We ran r2SCAN+rVV10 with HSE06 band edges on H_i in cinnabar-type mercury(II) telluride (under the most favorable growth conditions for the defect) and found that its midgap formation energy is 1.46 eV.
When Na3MgTaO5 in P-1 is calculated with r2SCAN+rVV10, the ρ is 5.28 g/cc, the decomposition energy ΔEd (compound minus competing phases) is 22 meV/atom and the cohesive energy of the solid is 5.41 eV/atom.
When Y4Pt3Sn intermetallic in Pmm2 is calculated with r2SCAN, the reflectance at 450 nm is 46 %, the reflectance at 550 nm is 45 %, the reflectance at 633 nm is 49 % and the reflectance at 650 nm is 51 %.
We ran optB88-vdW on NbAu2 intermetallic in P6/mmm (under 12 GPa) and found that its average volume per atom is 16.6 Å³/atom. Experimentally, NbAu2 (P6/mmm) at ambient pressure has a volume of 16.69 Å³/atom (diffraction).
We ran r2SCAN on lithium silver bismuth sulfide (LiAgBi2S4) in P2/m and found that its effective mass of holes in the [10−1] direction is 0.16 m0, its hole effective mass along a direction 3° from [101] is 0.76 m0 and its m*h,b is 1.3 m0.
We ran r2SCAN on SrCuAs2 in I4/mmm and found that its unscreened Drude plasma energy is 4.64 eV, its minimum unscreened plasma energy over polarizations is 0.99 eV, its lowest plasmon energy ħω_pl is 14.65 eV, its quasi-static Q_LSPR (−ε1/ε2) at 633 nm is 1.5 and its solar-weighted absorptance of an optically thick sample is 41 %.
We ran r2SCAN on the (10-12) surface plane of radium strontium oxide (RaSr2O3) in P-3m1 and found that its surface ionisation energy is 3.40 eV.
When cadmium mercury zinc sulfide (CdHg2ZnS4) in P1 is calculated with optB88-vdW, the electron effective mass m* is 0.05 m0.
When Ba5(BO3)3F in Pnma is calculated with r2SCAN, the shear modulus G is 23.9 GPa, the elastic modulus (E) is 62.8 GPa, the Poisson's coefficient ν is 0.32, the ρ is 5.02 g/cc, the bulk modulus under hydrostatic loading is 55.2 GPa and the universal anisotropy is 0.52.
When Ta3Sn in Pm-3n (+2% biaxial strain in the (110) plane, other dimensions held) is calculated with r2SCAN, the electronic density of states near the Fermi level (within about 0.2 eV) is 1.032 states/eV per atom, the E_strained − E_unstrained is 17.64 meV/atom and the mean in-plane normal stress in the tension-positive convention is 7.322 GPa.
When barium magnesium nickel fluoride (BaMgNiF6) in P-31c is calculated with r2SCAN+U and HSE06, the highest polar LO phonon frequency is 533 1/cm.
When YRh4In6 intermetallic in I-42m is calculated with r2SCAN, the In 5p orbital occupancy per atom is 1.8 and the mean energy of the filled indium 5p states measured from the Fermi level is -2.83 eV.
When the (11-20) surface plane of iron gallium fluoride (FeGaF6) in R-3 (2 F termination above F) is calculated with r2SCAN+U, the magnetic moment within the atomic spheres of the uppermost Fe atoms is 3.84 Bohr magnetons.
When cotunnite-type barium chlorobromide is calculated with r2SCAN+rVV10, the Ba 5p orbital occupancy per atom is 6.0, the mean energy of the filled barium 5p states measured from the valence band edge is -10.87 eV, the Br 4p orbital occupancy per atom is 5.8, the mean energy of the filled bromine 4p states measured from the valence band edge is -0.91 eV, the Cl 3p orbital occupancy per atom is 5.8 and the mean energy of the filled chlorine 3p states measured from the valence band edge is -1.59 eV.
When MgTiPt4Zn2 intermetallic in P4/mmm is calculated with r2SCAN, the unscreened Drude plasma energy is 5.21 eV, the minimum unscreened plasma energy over polarizations is 1.97 eV, the lowest plasmon energy ħω_pl is 18.25 eV, the solar-weighted absorptance of an optically thick sample is 40 %, the light transmittance τv of a 10 nm layer is 25 % and the hyperbolic bandwidth is 0.24 eV.
When lutetium nickel silicide (Lu3Ni6Si2) in Im-3m is calculated with r2SCAN, the bulk modulus is 140 GPa.